DFT results

crystal & space group & case & method & remark & computed band gap [eV] & experiment \\
\hline
rhombohedral SrLiSeCl & No. 166 & - & DFT-HSE06 & - & 4.4 & - \\
tetragonal Au$_4$TiHf & No. 123 & - & DFT-r2SCAN & - & 0.0 & - \\
monoclinic ZnSrP & No. 12 & at the lattice parameters of CaZnP & DFT-HSE06 & - & 1.2 & - \\
cubic CuAg & No. 221 & at the lattice parameters of PdCu & HISS & - & 0.0 & - \\
orthorhombic iron tetraboride & - & +3% [010] uniaxial strain & DFT (LDA) & - & 0.0 & unstrained FeB4 (Pnnm): band gap = 0 eV (a metal, no gap) \\
tetragonal NH$_4$CuCl$_3$ & No. 115 & - & DFT-HSE06 & - & 0.0 & - \\
CuAlO2 & C2/m & - & DFT-HSE06 & - & 3.5 & - \\
monoclinic SOCl$_2$ (sulfurous dichloride) & No. 11 & - & DFT (LDA) & - & 3.2 & - \\
rhombohedral InNaLi$_2$Cl$_6$ & No. 146 & under biaxial strain of -1.6% in the (10-10) plane & DFT-HSE06 & - & 5.2 & - \\
monoclinic Ba$_2$N$_6$BrCl & No. 6 & - & DFT-HSE06 & - & 5.4 & - \\
alpha-strontium metatantalate & - & - & an optimally tuned hybrid with spin-orbit coupling & - & 5.4 & band gap = 4.4 eV (orthorhombic) \\
monoclinic AlBO$_3$ (aluminium orthoborate) & No. 14 & - & DFT-r2SCAN & - & 7.2 & - \\
NaAuH2 & R-3m & - & DFT-HSE06 & - & 2.6 & - \\
monoclinic AlInHg$_2$Cl$_4$ & No. 8 & - & DFT-HSE06 & - & 1.0 & - \\
monoclinic Tl$_3$AsSe$_2$S & No. 8 & - & GW (G0W0@PBE) & - & 1.2 & - \\
trigonal Mo$_6$SrSe$_6$ & No. 147 & - & DFT-HSE06 & - & 0.3 & - \\
hexagonal ZrSrTe$_2$ & No. 194 & - & r²SCAN+rVV10 & - & 0.0 & - \\
tetragonal Zr$_{31}$PbO$_{64}$ & No. 111 & - & DFT-HSE06 & - & 4.2 & - \\
orthorhombic MgTe$_2$O$_5$ & No. 60 & - & DFT-r2SCAN & - & 2.7 & - \\
monoclinic YTl$_2$NaF$_6$ & No. 12 & - & DFT-HSE06 & - & 5.5 & - \\
triclinic C$_{11}$H$_{18}$N$_6$ & No. 2 & - & DFT-HSE06 & - & 5.8 & - \\
rhombohedral ZnRh$_3$La$_2$ & No. 166 & - & r²SCAN+D3(BJ)-ATM & - & 0.0 & - \\
rhombohedral Si$_7$Ge$_2$Sn$_5$ & No. 160 & - & WC & - & 0.0 & - \\
orthorhombic SnO (stannous oxide) & No. 31 & under biaxial strain of -1.5% in the (100) plane & RS-DDH & - & 2.0 & unstrained SnO (P4/nmm): band gap = 0.7 eV (indirect, optical absorption) \\
monoclinic Cu$_6$Ni$_3$CoPt$_2$ & No. 8 & - & DFT-r2SCAN & - & 0.0 & - \\
antimonselite (antimony(III) selenide) & - & under biaxial strain of -2% in the (010) plane & HSE06+D3 & - & 1.3 & unstrained Sb2Se3 (orthorhombic, Pnma): band gap = 1.2 eV \\
trigonal Sn$_2$AlBa$_3$O$_9$ & No. 164 & - & DFT-r2SCAN & - & 0.0 & - \\
tetragonal MnRb$_2$Br$_4$ & No. 139 & - & DFT-HSE06 & not the ground state & 3.6 & - \\
FePa2GeO8 & Cmmm & - & DFT-HSE06 & - & 3.2 & - \\
K14Ba2O9 & P-3 & - & DFT-HSE06 & - & 2.9 & - \\
tetragonal AgLi$_2$PS$_4$ & No. 121 & - & DFT-HSE06 & - & 3.2 & - \\
K3TbGe3O8(OH)2 & Pnma & - & DFT-HSE06 & 4f levels left out & 5.6 & - \\